DFT results

La2MgPt2 (space group No. 12) | HSE | computed electronic band gap: 0.00 eV
InS3Sb (space group No. 156) | DFT-LDA (remark: doubtful) | reciprocal of the direction-averaged inverse hole effective mass: 0.727 mₑ
In2PdSr (space group No. 63), (001) facet, top layer a half-occupied layer of In, then In and, on the other side, top layer a half-occupied layer of In, then SrPd | r²SCAN | averaged surface energy E_surf: 0.98 J/m2 | mean direction-averaged surface stress (tensile positive): 0.6 N/m
O26Si4Sr3Ta6 (space group No. 189), silicon on the tantalum site, at the allowed chemical potentials that minimize its formation energy | r2SCAN with HSE06 band edges (remark: further charges may be stable) | formation energy E_f of the defect with charge 0 for a Fermi level at the top of the valence band: 2.01 eV | formation energy E_f of the defect with charge -1 for a Fermi level at the top of the valence band: 3.62 eV
orthorhombic erbium orthochromite | r2SCAN+U | root-mean-square displacement of erbium atoms along a at 298 K: 0.057 angstrom | RMS atomic displacement (Er, b axis, 298 K): 0.065 angstrom | 298 K rms displacement ⟨u_c²⟩^(1/2) of erbium atoms: 0.063 angstrom | root-mean-square displacement of chromium atoms along a at 298 K: 0.052 angstrom | RMS atomic displacement (Cr, b axis, 298 K): 0.052 angstrom | 298 K rms displacement ⟨u_c²⟩^(1/2) of chromium atoms: 0.053 angstrom
GaNi2 (space group No. 164) | r²SCAN | N_3d(E_F) of Ni in states/(eV·Ni atom): 0.52 | N_4s(E_F) of Ga in states/(eV·Ga atom): 0.037 | N_4p(E_F) of Ga in states/(eV·Ga atom): 0.22
MgS2O6·6H2O (space group No. 2) | r2SCAN+rVV10 | E above hull: 32 meV atom⁻¹ | E_coh per atom: 3.92 eV per atom | ρ_calc: 1.75 g/cm^3; vs observed: MgS2O6(H2O)6 (phase not stated): density 1.666 g/cm³
Al8Ca3Sc (space group No. 156) | r²SCAN | CIELAB lightness L*: 81 | CIE a*: -2 | b* (CIELAB color): -1 | chroma in the CIE L*a*b* colour space: 2
N (space group P42/mnm) | r2SCAN+rVV10 | E_form: -0.05 eV per atom
O3Pb2Ti (space group No. 107) | r2SCAN+U+rVV10 | total magnetic moment per atom: 0.00 μ_B/atom
Cmm2 V2MoO8(010) on Imma Zn2SnO4(001) [spinel (100)] | r2SCAN+rVV10 with HSE06 band edges | VBO (V2MoO8 − Zn2SnO4): -0.48 eV | CBO (V2MoO8 − Zn2SnO4): -1.34 eV
BeCd2SeTe2 (space group I-4m2), (100) surface, 10.6 Å film | rev-vdW-DF2 | E_vac − E_CBM: 4.11 eV
vanadium(IV) oxide(B) (space group No. 12) | HSE | maximum absolute local magnetic moment on V (atomic-sphere integration): 0.86 μB
Ho2Rb3S6Y (space group No. 12) | r2SCAN+rVV10 | mean Bader charge on rubidium atoms: 0.80 e | mean Bader charge on holmium atoms: 1.98 e | mean Bader charge on yttrium atoms: 2.04 e | mean Bader charge on sulfur atoms: -1.40 e
MnO8Ra4Ti (space group No. 65) | r2SCAN+U | modulus of rigidity: 47 GPa | Young's modulus: 120 GPa
Ga3AlP2Sb2 (space group R3m) | GGA-PBEsol (remark: without LO-TO splitting) | highest Γ-point phonon frequency: 425 cm-1
Hf3Zr3RhBi2 (space group P-62m) | r²SCAN | modulus of rigidity: 64.1 GPa | Young's modulus: 163 GPa | Poisson's ratio ν: 0.27 | ρ_calc: 11.1 g/cm^3 | incompressibility K: 119 GPa | universal elastic anisotropy (A_U): 0.18
ScAsTe3 (space group R3m) | HSE06+D3 | computed minimum direct band gap: 1.00 eV | ρ_calc: 6.25 g/cm^3 | ΔE vs. competing phases: 17 meV atom⁻¹
Ba4PI2Br (space group P2/m) | HSE | computed band gap in the presence of spin-orbit coupling: 0.00 eV
Ba2IrO4 (space group No. 139) | HSE12+SOC | computed electronic band gap: 0.00 eV; vs observed: Ba2IrO4 (I4/mmm): band gap 0.11 eV (film, 295 K, optical absorption edge)
P63/mmc Ti3AlC2(0001) on F-43m InSb(111)A | r2SCAN+rVV10 (remark: this method failed a lab check: work of separation) | work of separation W_sep: 2.91 J/m2
AgInMgSe3 (space group No. 8) | r2SCAN+rVV10 | E above hull: 26 meV atom⁻¹ | E_coh per atom: 3.42 eV per atom | ρ_calc: 4.94 g/cm^3
Ce3Cs4LaS8 (space group No. 166) | r2SCAN+rVV10 shifted to the HSE06 gap | refractive index for 589 nm light polarised normal to the c axis: 2.09 | refractive index n in the crystallographic c direction at λ = 589 nm: 2.01
half-Heusler BiNiSc, (100) facet, top layer Ni, then ScBi and, on the other side, top layer ScBi, then Ni | r²SCAN | averaged surface energy E_surf: 1.40 J/m2 | mean direction-averaged surface stress (tensile positive): 0.4 N/m
RhIrAl2 (space group Fm-3m) | HSE (remark: doubtful: it includes the strain energy of another functional's geometry) | E_form: -1.28 eV per atom
LaAs2P (space group Pm) | r²SCAN | Im ε_inter at ħω = 0.5 eV: 14 | Im ε_inter at ħω = 0.75 eV: 15 | Im ε_inter at ħω = 1 eV: 14 | Im ε_inter at ħω = 1.25 eV: 12 | Im ε_inter at ħω = 1.5 eV: 9.5 | Im ε_inter at ħω = 2 eV: 11
KBe2PH2 (space group Cmcm) | r2SCAN shifted to the HSE06 gap | a-axis refractive index at 589 nm: 2.07 | refractive index n_b at 589 nm: 2.17 | refractive index n in the crystallographic c direction at λ = 589 nm: 2.19
C6Cl4Ru2Se6 (space group No. 12), under an applied pressure of 2 GPa | rVV10 | reciprocal of the direction-averaged inverse hole effective mass: 1.285 mₑ
Ta3N5 (space group Cmcm), at 300 K | r²SCAN | cubic-to-harmonic force ratio in percent at classical thermal displacements: 12 | four-phonon share of heat-carrying phonon scattering in per cent: 5 | coherence contribution to lattice thermal conductivity in percent: 3
GeHfLa (space group No. 129) | PET-OMat-S (machine-learned potential) | Hill shear modulus: 19.99 GPa | VRH Young's modulus: 53.67 GPa | elastic tensor component C11: 94.69 GPa | elastic tensor component C12: 58.96 GPa | elastic tensor component C13: 37.41 GPa | elastic tensor component C33: 69.27 GPa
Ag2LaMg2Sn2 (space group No. 166) | r²SCAN | ρλ along the worst axis: 24.5 ×10⁻¹⁶ Ω m²
BiO19Sb7 (space group No. 7) | r²SCAN | E_form: -1.42 eV per atom